DFT results

compound, symmetry, system, functional, remark, result, observed
TiIr₂.₂₅Zn₀.₇₅, Pm3̄m, disordered solid solution, r2SCAN, -, mixing enthalpy -47.5 meV per atom; Ω (regular solution model) -0.338 eV per shared site; net spin magnetization 0.00 μ_B/atom; calculated density 15.41 g/cm3; excess volume relative to Vegard's law -0.6 %, -
Ti₂CrIr₂CuAl₂, P4̄m2, -, r2SCAN, -, magnetic moment per atom 0.00 μ_B/atom, -
PuIr₃B₂, P6/mmm, -, r2SCAN, -, ηQ(B) 0.02, -
amorphous Al43Y27Si16Ta14 oxide, -, -, HSE06, a learned potential made the glass, theoretical E_gap (incl. tail states) 5.371 eV, -
ordered Ag₂S₀.₅Se₀.₅, P4mm, "Hg dopant on an Ag site, 1 in 16", r2SCAN, -, lattice parameter a 5.842 Å; unit-cell edge length c 4.185 Å; ⟨d⟩ from the doped site to its 6 NNs 2.938 Å; lattice volume change on a per-atom basis 1.023 %, -
Rh2PtAl, Cmmm, -, r2SCAN, -, D(EF) 0.70 per eV per atom, -
Ti0.925Ce0.075O2, Pbca, random alloy, r2SCAN, -, E_f -3.31 eV atom⁻¹, -
CsCuHfSe₃, P2₁/m, -, r²SCAN+rVV10, -, theoretical E_gap 0.55 eV, "CsCuHfSe3 (Cmcm): band gap = 1.2 eV (powder, diffuse reflectance)"
amorphous In67Zr17Al16 oxide, -, -, r2SCAN, a learned potential made the glass, ε(0) 15.345, -
BaLaAu₂, Pmn2₁, -, r2SCAN, -, interband contribution to ε2 at 3 eV 7.2; interband contribution to ε2 at 5 eV 6.2, -
Zr₃NiIr₂Ga₂Al, Amm2, -, r2SCAN, -, reflectance dip wavelength 560 nm; reflectance at the local minimum of the reflection spectrum 51 %, -
Pt₃Ni, -, "film, in (100) orientation,, about 8 Å thick, with Co for the outermost Ni", PBEsol+DMFT, -, maximum long-time d-shell magnetic moment in the paramagnetic phase 1.821 μB; largest unscreened (instantaneous) d-shell local moment 1.978 μB, -
Sr₄GaRuO₈, Cmmm, at 600 K, r2SCAN, -, frequency at 50% cumulative lattice thermal conductivity 70 1/cm; frequency at 90% cumulative lattice thermal conductivity 318 1/cm, -
Mg₃HgSe₂Te₂, Amm2, -, PET-OMat-S (machine-learned potential), -, Hill-averaged shear modulus GH 13.31 GPa; modulus of elasticity (Hill average) 35.80 GPa; Poisson's ratio (Hill) 0.345; longitudinal sound velocity vl (polycrystalline) 3.515 km s⁻¹; transverse acoustic velocity vT in polycrystalline form 1.710 km s⁻¹; elastic-constant Debye temperature TD 181.4 K, -
SrAu₂GeSe₄, I222, -, r²SCAN+SOC, "The undoped crystal's own electrons and holes change the coefficient by 10 μV/K or more up to 10¹⁸ per cm³ at 900 K, and the second set's often at heavier doping and lower temperature too. Those values hang on the gap, and on giving electrons and holes the same relaxation time. r2SCAN usually makes a gap too narrow. HSE06 gives these bands a gap of 1.11 eV", "intrinsic σ/τ along the a axis at 600 K 0.0027 ×10¹⁸ per Ω m s; intrinsic σ/τ along the a axis at 900 K 0.052 ×10¹⁸ per Ω m s; conductivity-to-relaxation-time ratio (undoped, b direction, 600 K) 0.0040 ×10¹⁸ per Ω m s; conductivity-to-relaxation-time ratio (undoped, b direction, 900 K) 0.070 ×10¹⁸ per Ω m s; undoped electrical conductivity over relaxation time along the c axis at 600 K 0.0048 ×10¹⁸ per Ω m s; undoped electrical conductivity over relaxation time along the c axis at 900 K 0.087 ×10¹⁸ per Ω m s", -
W₃MoTe₂Se₆, P3m1, -, r²SCAN shifted to the HSE06 gap+SOC, -, "static refractive index n(0) 3.66; electronic part of the relative permittivity (εel) 13.4; real refractive index (589 nm) 4.28; Δn (long-wavelength limit) 0.763; birefringence at a wavelength of 589 nm 1.141; E_onset (direct absorption, α = 1/μm) 1.27 eV", -